Computed values

[PET-OMat-S (machine-learned potential)] Pt2Ge2SSe3 in I4/mmm, tetragonal, external pressure of 4 GPa: mean atomic volume = 18.4 Å³/atom
[TPSS] V2TiMoSi4 in Pmm2, orthorhombic: mean atomic volume = 13.8 Å³/atom
[DFT (r2SCAN)] LaTaN2 in Pnma: mean atomic volume = 14.0 Å³/atom
[PET-OMat-S+D3(BJ) (machine-learned potential)] Ba2Sr2AsSe2I in P2/m, monoclinic: mean atomic volume = 35.3 Å³/atom
[r²SCAN+rVV10] Ca4Se3Cl2 in C2/m, monoclinic: mean atomic volume = 27.6 Å³/atom
[DFT (r2SCAN)] Ag5MnSe5 in C2/m, monoclinic: mean atomic volume = 21.6 Å³/atom
[DFT (r2SCAN)] NbCoGa5 in P4/mmm, tetragonal: mean atomic volume = 15.2 Å³/atom
[DFT (r2SCAN)] LaCoRu2B2 in Cmmm: mean atomic volume = 12.9 Å³/atom
[revTPSS] Ta3Ag in Cmmm: mean atomic volume = 17.4 Å³/atom
[DFT (r2SCAN)] CuTa4Te4Se4 in F-43m, cubic: mean atomic volume = 24.6 Å³/atom
[PET-OMat-S+D3(BJ) (machine-learned potential)] InGaAs2 in Cmmm, orthorhombic: mean atomic volume = 27.1 Å³/atom
[r²SCAN+rVV10] CsRbSnS3 in C2/m, monoclinic: mean atomic volume = 33.8 Å³/atom
[r²SCAN+rVV10] W2CrSe4Te2 in P3m1, trigonal, external pressure of 4 GPa: mean atomic volume = 20.8 Å³/atom
[vdW-DF-cx] MgHgSn2P4 in I-4, -0.8% uniaxial strain along [001]: mean atomic volume = 25.4 Å³/atom
[hybrid DFT (HSE06)] Rb2NaIrBr6 in P-3m1, trigonal: mean atomic volume = 35.0 Å³/atom
[HSE12s] MgInCu3Ag in R3m, rhombohedral: mean atomic volume = 16.1 Å³/atom
[hybrid DFT (HSE06)] Al5NPAs3 in R3m, rhombohedral: mean atomic volume = 19.7 Å³/atom
[DFT (r2SCAN)] Ca3Cu in Pnma, orthorhombic: mean atomic volume = 32.6 Å³/atom
[SevenNet-l3i5+D3(BJ) (machine-learned potential)] MgZnO2 in P-6m2, hexagonal: mean atomic volume = 11.3 Å³/atom
[DFT (r2SCAN)] Sr2CuAu3As4 in P-4m2, tetragonal: mean atomic volume = 21.4 Å³/atom
[hybrid DFT (HSE06)] Al3GaS3Se3 in R3, rhombohedral: mean atomic volume = 19.0 Å³/atom
[DFT (r2SCAN)] Zr4InSiC2 in P-6m2: mean atomic volume = 17.3 Å³/atom
[hybrid DFT (HSE06)] Sr6Mg3ZnCu2 in Cmmm, orthorhombic: mean atomic volume = 32.7 Å³/atom
[PET-MAD-S 1.6 (machine-learned potential)] CaScZn4 in Pmmm, +2% biaxial strain in the (001) plane: mean atomic volume = 19.2 Å³/atom
[rev-vdW-DF2] BiSb3STe5 in Pm, monoclinic, uniaxial [001] strain of +2.4%: mean atomic volume = 33.4 Å³/atom
[TM] Nb2VS3 in R32, rhombohedral: mean atomic volume = 14.7 Å³/atom
[DFT (r2SCAN)] CaLaNiPd in Amm2, orthorhombic: mean atomic volume = 23.3 Å³/atom
[DFT (r2SCAN)] YScPdCu in F-43m: mean atomic volume = 19.4 Å³/atom
[DFT (r2SCAN)] YSnAs2 in P4/mmm, tetragonal: mean atomic volume = 24.7 Å³/atom
[r²SCAN+rVV10] Tl2Sb3AsO12 in P312, trigonal: mean atomic volume = 13.5 Å³/atom
[r²SCAN+rVV10] C14H13NO in Pc, monoclinic: mean atomic volume = 8.9 Å³/atom
[N12] GeO2 in Pna21: mean atomic volume = 16.3 Å³/atom [lab value: GeO2 (P42/mnm): volume = 9.23 Å³/atom (diffraction)]